Li2CrO2F (P-3m1) was studied in r2SCAN+U shifted to the HSE06 gap, where its no(589 nm) equals 1.90 and its refractive index n in the crystallographic c direction at λ = 589 nm equals 1.78.

Cr (Im3̄m) (nonmagnetic calculation) was studied in r2SCAN meta-GGA, where its cell volume per atom equals 11.3 Å3/atom. As measured, Cr (Im-3m) has a volume of 11.99 Å³/atom (diffraction).

Within r2SCAN meta-GGA, the (1 0 0) face of nickel oxide Ni₅O₈ (C2/m) (9.0 Å thick film) (remark: not the ground state) is found to have a VBM depth below vacuum of 5.52 eV.

Within isotropic Eliashberg theory in r2SCAN, Pd2Ga3Ge (P-4m2) (spin-orbit: if heavy) is found to have an isotropic Eliashberg Tc of 2.8 K.

CaMg2Au2Ga2 (R-3m) was studied in r2SCAN meta-GGA, where its DOS at EF equals 0.36 per eV per atom.

Within r2SCAN meta-GGA, intermetallic V₄Ru₅Ga (P4/mmm) is found to have a modulus of rigidity of 108 GPa, an E of 283 GPa, a Poisson ratio (ν) of 0.31, a crystal density of 9.65 g/cm3, a K of 251 GPa and a Ranganathan–Ostoja-Starzewski anisotropy index of 0.03.

Within r2SCAN+rVV10, ScSbTe (Pnma) is found to have a magnitude of the Sb quadrupole coupling constant of 454 MHz, a maximum antimony nuclear quadrupole resonance (NQR) frequency of 136 MHz, a tellurium electric field gradient (Vzz) of -5.34 ×10²¹ V/m² and an EFG asymmetry parameter η at the Te site of 0.79.

Sr6IrAu3 (P21/c) was studied in r2SCAN meta-GGA, where its Sr–Ir nearest-neighbor distance equals 2.89 angstrom and its Sr–Au nearest-neighbor distance equals 3.09 angstrom.

the sodium magnesium fluoride Na₄MgF₆ (R3̄c) was studied in HSE06 hybrid DFT, where its computed smallest direct band-gap energy Eg,dir equals 8.62 eV and its computed Eg (with SOC) equals 8.50 eV.

Sc₃SbTe₂ (Immm) was studied in r2SCAN+rVV10, where its modulus of rigidity equals 37.6 GPa, its E equals 95.5 GPa, its Poisson ratio (ν) equals 0.27, its crystal density equals 5.62 g/cm3, its K equals 69.3 GPa and its Ranganathan–Ostoja-Starzewski anisotropy index equals 1.5.

V6WGe (Pm-3) was studied in r2SCAN meta-GGA, where its V 3d electron count per atom (filled states) equals 4.0, its band center ε_3d − EF of occupied V states equals -1.62 eV, its W 5d electron count per atom (filled states) equals 5.1, its band center ε_5d − EF of occupied W states equals -2.44 eV, its Ge 4s electron count per atom (filled states) equals 1.4 and its band center ε_4s − EF of occupied Ge states equals -9.67 eV.

Within r2SCAN meta-GGA, Hf₈C₄N₃ (C2/m) is found to have an elastic stiffness C46 of -0.1 GPa.

Within PET-MAD-S 1.6 (machine-learned potential), phi-AgIn₂ is found to have a lowest optical phonon frequency at Γ (imaginary shown as negative) of 39.22 cm^-1.

Within r2SCAN+rVV10 with HSE06 band edges, the monolayer MoTe₂/Fe(110) interface (remark: this method failed a lab check: a barrier's change between two contacts, against spectra) is found to have an n-type SBH of 0.696 eV and a p-type SBH of 0.680 eV.

Li_Zn in rubidium zinc hydride Rb₂ZnH₄ (Pnma) was studied in r2SCAN with HSE06 band edges, where its zero-phonon transition energy for electron capture by the q = 0 defect equals 2.97 eV, its relaxation energy for electron capture in charge state 0 equals 2.70 eV, its average phonon energy for electron capture in charge state 0 equals 49 meV, its Huang–Rhys factor (lower bound) for electron capture in the 0 charge state equals 55.7 and its classical barrier for electron capture by multiphonon emission at a center of charge 0 equals 0.01 eV.

Within revPBE0, the indium gallium aluminum phosphide InGaAl₄P₆ (P3m1) (ε_biax = -2% in the (0001) plane) is found to have a computed band gap of 2.26 eV.

Within r2SCAN with HSE06 band edges, V_Zn in zinc gallium selenide ZnGa₂Se₄ (P4̄2m) (at the allowed chemical potentials that minimize its formation energy) is found to have an energy of formation for net charge +2 with the electron chemical potential at the VBM of 0.15 eV, an energy of formation for net charge +1 with the electron chemical potential at the VBM of 0.56 eV, an energy of formation for net charge 0 with the electron chemical potential at the VBM of 1.16 eV, an energy of formation for net charge -1 with the electron chemical potential at the VBM of 1.88 eV and an energy of formation for net charge -2 with the electron chemical potential at the VBM of 3.31 eV.

Within optB88-vdW, the hafnium selenide HfSe₂ (R3̄m) is found to have a computed band gap of 0.37 eV. Experiment gives HfSe2 (phase not stated) a band gap of 1.13 eV (indirect, bulk).

Within r2SCAN meta-GGA, the (1 0 1̄) face of titanium oxide Ti₁₀O₁₃ (C2/m) is found to have a surface energy σ of 1.23 J m-2.

Within r2SCAN meta-GGA, Sc2(SeO3)2(SeO4) (P21/c) (at 300 K) is found to have a median group speed of heat-conducting phonon modes of 2.0 km/s.

CuAsO₄ (I4̄) was studied in r2SCAN meta-GGA, where its computed band gap equals 1.00 eV.

C₁₈H₂BrClF₁₀ (P1̄) was studied in r2SCAN+rVV10, where its ΔE_hull equals 308 meV/atom, its crystal binding energy relative to isolated atoms equals 5.40 eV atom⁻¹ and its crystal density equals 2.14 g/cm3.

dry ice (CO₂) (under 8 GPa) was studied in r2SCAN-L, where its computed band gap equals 7.56 eV.

Within r2SCAN meta-GGA, intermetallic Zr₃Rh₂AuAl₃ (P6̄2m) is found to have a L* of 80, an a* coordinate in CIELAB color space of -5, a b* of 5 and a C*ab of 6.

Within HSE06 hybrid DFT, AgSbTeSe (Cm) is found to have a computed smallest direct band-gap energy Eg,dir of 0.12 eV and a computed Eg (with SOC) of 0.00 eV.

C₃H₈N₄O₂S (P2₁/c) was studied in HSE06 hybrid DFT, where its computed smallest direct band-gap energy Eg,dir equals 4.36 eV and its computed Eg (with SOC) equals 4.36 eV.

the magnesium tungsten molybdenum oxide Mg₂WMoO₆ (P2₁/c) was studied in HSE06 hybrid DFT, where its maximum absolute local magnetic moment on Mo (atomic-sphere integration) equals 1.70 μB and its maximum absolute local magnetic moment on W (atomic-sphere integration) equals 0.49 μB.

Ca3TeO6 (R-3) (at 300 K) was studied in r2SCAN meta-GGA, where its cubic anharmonic force as a percentage of the harmonic force at classical thermal displacements equals 14, its percent of heat-carrying phonon scattering due to four-phonon processes equals 13 and its Wigner coherence term as a percentage of total κL equals 15.

Within r2SCAN+U+rVV10, Rb₄NiSbCl₁₂ (Cmmm) is found to have a TCW of 93 K.

Within r2SCAN+U+rVV10, the sodium copper mercury chloride NaCu₂HgCl₆ (C2/c) is found to have a N_3d(EF) of Cu in states/(eV·Cu atom) of 0.70, a N_5d(EF) of Hg in states/(eV·Hg atom) of 0.022 and a N_3p(EF) of Cl in states/(eV·Cl atom) of 0.13.

Within r2SCAN+U, the manganese oxide Mn₅O₈ (C2/m) is found to have an elastic stiffness C46 of 6.2 GPa.

a Co₃Al gate on a-Al₂O₃ was studied in r2SCAN with HSE06 band edges (remark: a learned potential made the glass; doubtful), where its p-type SBH equals 4.35 eV.